[HSE06] CuNi(SO4)2 in P21/c: calculated band gap = 3.88 eV
[B1WC] Mg2SeS in P-4m2, 4 + 4 superlattice: calculated band gap = 3.73 eV
[LDA] CoPt2Fe2 in No. 107: calculated band gap = 0.00 eV
[HSE06] C22H26N4O2S2 in P-1: calculated band gap = 3.65 eV
[HSE06] Li5OsO6 in C2/m: calculated band gap = 1.37 eV
[HSE06] AgGa3(BO3)4 in No. 155: calculated band gap = 0.16 eV
[HSE06] MnRh5Se8 in No. 216: calculated band gap = 0.62 eV
[DD-RSH-CAM] Bi3O4I in No. 123: calculated band gap = 2.36 eV
[HSE06] AcGaIrO6 in P312: calculated band gap = 1.75 eV
[HSEsol] Nb2CoAl4 in No. 8, FM spin arrangement: calculated band gap = 0.00 eV
[GW (G0W0 from r2SCAN)] Zn3S2Se in No. 186, under 4 GPa pressure: calculated band gap = 3.26 eV
[r2SCAN+rVV10] Sn4As2Se in No. 160: calculated band gap = 0.00 eV
[r2SCAN] Hf2CoNi in No. 123: calculated band gap = 0.00 eV
[HSE06] KCe2Cl6 in No. 15: calculated band gap = 1.21 eV
[HSE06] Mn3Fe(PO4)4 in No. 6: calculated band gap = 2.76 eV
[HSE06] RbIrSe2 in No. 164: calculated band gap = 2.00 eV
[HSE06] AgPtTeO6 in No. 15: calculated band gap = 1.28 eV
[r2SCAN+U] K2NpCl6 in No. 12: calculated band gap = 2.42 eV
[HISS] HfNbS4 in No. 164, under uniaxial strain of +1.6% in the [1-100] direction: calculated band gap = 0.00 eV
[r2SCAN] ilmenite-type CaSnO3: calculated band gap = 3.79 eV; vs experimental value: band gap 4.4 eV (powder, optical absorption)
[optPBE-vdW] NbVRu4Zn2 in No. 123: calculated band gap = 0.00 eV
[HSE06] langasite-type Ba3Ga3NbSi2O14: calculated band gap = 5.25 eV
[HSE06] Rb2CaP4O12 in No. 82: calculated band gap = 7.62 eV
[BEEF-vdW] PdAlO2 in R-3m: calculated band gap = 0.00 eV
[LDA] ScGeSe3 in No. 36, under biaxial strain of -0.5% in the (010) plane: calculated band gap = 0.00 eV
[HSE06] BePb2SnTe4 in No. 10: calculated band gap = 0.00 eV
[HSE06] C14H10BrN3O3 in No. 1: calculated band gap = 3.05 eV
[HSE06] Gd6RuCl10 in No. 2: calculated band gap = 0.70 eV
[WC] post-perovskite MgSiO3: calculated band gap = 5.14 eV; vs experimental value: MgSiO3 (enstatite, Pbca): band gap 8.8 eV (300 K, normal-incidence specular reflectance)
[r2SCAN] HfIn2 in No. 65: calculated band gap = 0.00 eV
[r2SCAN+rVV10] Rb4SnSiSe6 in No. 1: calculated band gap = 2.19 eV
[HSE06] MgBeSi2As3P in No. 1: calculated band gap = 1.76 eV